Calculated properties

Al2Mn3Si3 (P-1, #2) by r2SCAN → crystallographic density Dx 4.94 g cm⁻³
ZnCuIrLa (R3m, #160) by HSE06 → N(E) within ~0.2 eV of EF 0.407 states/eV per atom, mean magnitude of the group velocity on the Fermi surface 5.016 10⁵ m/s
Sn2Zn2AsP3 (C2, #5) by Boltzmann equation in r2SCAN → ratio of coherence conductivity κc to total lattice thermal conductivity κL at 300 K (BTE with the r2SCAN functional) 0.27 %, r2SCAN Boltzmann-transport lattice thermal conductivity anisotropy (highest/lowest direction) at 300 K 1.11, minimum principal component of κph(300 K) from the BTE at the r²SCAN level 24.42 W/(m·K), mode-averaged phonon linewidth normalized by frequency at 300 K with the r2SCAN meta-GGA 0.6 %, isotropic average of the lattice thermal conductivity tensor at 300 K (Boltzmann transport, r2SCAN meta-GGA) 25.64 W/(m·K) [experiment: ZnSnP1.5As0.5 (alloy, I-42d): thermal conductivity = 2.2 W/(m K) (300 K, flash thermal diffusivity)]
HfZr2Mn9 (P3m1) by r2SCAN → PDOS(EF) of hafnium 5d orbitals per eV per atom of Hf 0.73, PDOS(EF) of zirconium 4d orbitals per eV per atom of Zr 0.97, PDOS(EF) of manganese 3d orbitals per eV per atom of Mn 0.49
V2Zn3O8 (C2/c, #15) by r2SCAN → electron-phonon contribution to the band gap temperature coefficient at 300 K (fixed lattice) -0.78 meV/K, fixed-lattice el-ph contribution to ΔEg(ZPR) -513 meV, electron-phonon renormalization of the band gap at 300 K (fixed lattice) -651 meV
Np2LaBa3O9 (Cm, #8) by HSE06 → theoretical min. direct gap 2.77 eV
ZrHfBa2O6 (P4/mmm, #123) by r2SCAN → unit-cell edge length a 5.918 angstrom, c 4.184 angstrom, crystallographic density Dx 7.255 g cm⁻³, average nearest-neighbor distance 2.259 angstrom, shortest bond length from Zr to its first coordination sphere 2.092 angstrom, d_max from Zr to its first coordination shell 2.106 angstrom
Ga2Te2Se (Cc, #9) by r2SCAN+rVV10 → elastic stiffness C46 -1.3 GPa
Mg3Sc2La (P4/mmm, #123) by rMS-RPBEl → ΔHf -0.05 eV atom⁻¹
La5Si2P2 (Cmce, #64) by r2SCAN+rVV10 → elastic shear modulus 30.1 GPa, elastic modulus (E) 78.9 GPa, lateral contraction ratio ν 0.31, crystallographic density Dx 5.61 g cm⁻³, bulk modulus B 69.3 GPa, universal anisotropy factor AU 0.84
YHOSe (P2_1/m, #11) by HSE06 (remark: without LO-TO splitting) → highest optical phonon frequency at Γ 3698 cm⁻¹
HP-clinoenstatite MgSiO3 by r2SCAN → energy above the convex hull 9 meV/atom, atomization energy per atom 6.04 eV atom⁻¹, crystallographic density Dx 3.30 g cm⁻³ [experiment: MgSiO3 (enstatite, Pbca): density = 3.2 g/cm³ (298 K)]
Ga7Se10 (R32, #155), P substituting for Se, Wyckoff site 18f, x = 0.03, y = 0.47, z = 0.39, optimal growth conditions for forming this defect by r2SCAN+rVV10 with HSE06 band edges → ΔHf (EF = E_VBM + Eg/2) 0.61 eV
Pt4S (P-42_1c, #114), under 10 GPa by r2SCAN → volume strain εV -4.301 %
MnBa2SbO6 (I4/mmm, #139) by r2SCAN+U → mean atoms-in-molecules (AIM) basin volume for Ba 21.0 Å^3, mean atoms-in-molecules (AIM) basin volume for Mn 8.1 Å^3, mean atoms-in-molecules (AIM) basin volume for Sb 8.8 Å^3, mean atoms-in-molecules (AIM) basin volume for O 12.6 Å^3
Sc5Fe4Ga (P4/mmm) by PBEsol → ΔHf -0.19 eV atom⁻¹
GaBi3S6 (Cmc2_1, #36), S-on-Ga antisite defect, under the most favorable growth conditions for the defect by r2SCAN+rVV10 with HSE06 band edges → ΔHf (EF = E_VBM + Eg/2) 1.18 eV
GaNiSc2 (P4/mmm, #123) by r2SCAN → N(E) within ~0.2 eV of EF 0.551 states/eV per atom, mean magnitude of the group velocity on the Fermi surface 4.229 10⁵ m/s, VRH Poisson's ratio 0.300, vL (polycrystal) 5.519 km/s, aggregate shear-wave velocity VS 2.952 km/s, θD from elastic constants 380.3 K
WFeB (Pnma), (001) surface, ending in Fe over B by r2SCAN → directionally averaged tensile surface stress 4.0 N/m
Mo(100)/TiO2(100) (P4_2/mnm) by r2SCAN+rVV10 (remark: this method failed a lab check: work of separation) → work of separation (WoS) 2.05 J/m2
CrBaTeO6 (C2, #5) by r2SCAN (remark: without LO-TO splitting) → highest optical phonon frequency at Γ 711 cm⁻¹
Zn2CdS3 (Cc, #9), N substituting for S, 4a site (0.11, 0.42, 0.37), most favorable growth conditions for the defect by r2SCAN with HSE06 band edges (remark: further charges may be stable) → defect formation energy of the +2 charge state for EF at the valence band edge 2.99 eV, defect formation energy of the +1 charge state for EF at the valence band edge 3.13 eV, defect formation energy of the 0 charge state for EF at the valence band edge 3.17 eV, defect formation energy of the -1 charge state for EF at the valence band edge 3.73 eV
wurtzite-stannite MgCu2SiS4, p-type conduction by HSE06 + spin-orbit coupling → thermopower S with 1e+18 carriers/cm³ at 300 K 530 uV/K, thermopower S with 1e+19 carriers/cm³ at 300 K 335 uV/K, thermopower S with 1e+20 carriers/cm³ at 300 K 161 uV/K, thermopower S with 1e+21 carriers/cm³ at 300 K 65 uV/K
AlPdNi4As (P4/mmm, #123) by r2SCAN → interband part of Im ε(ω) at a photon energy of 3 eV 12, interband part of Im ε(ω) at a photon energy of 5 eV 5.9